Simulation summary

crystal & space group & case & functional & result & experiment \\
\hline
IrGe & Pnma & - & r²SCAN & unit-cell edge length a 5.566 Å; lattice constant b 3.580 Å; lattice parameter c 6.280 Å; density ρ 14.06 g/cm3; ⟨d_NN⟩ 2.479 Å; minimum Ir–neighbor distance d_min 2.479 Å & a = 5.611, b = 3.49, c = 6.281 Å (diffraction, on the paper's own axes) \\
CoPO4 (cobalt(III) phosphate) & Pc & - & r2SCAN+U & net magnetization 0.00 μ_B/atom & - \\
MgMnP & P4/nmm & - & r²SCAN & maximum integrated spin magnetization within an atomic sphere 3.15 Bohr magnetons & - \\
Sb2Se3 (antimony triselenide) & P21/c & (021) surface, top layer 2 Se, then Sb & r2SCAN+rVV10 & Δz of surface Se (positive away from the slab center) -0.02 Å & - \\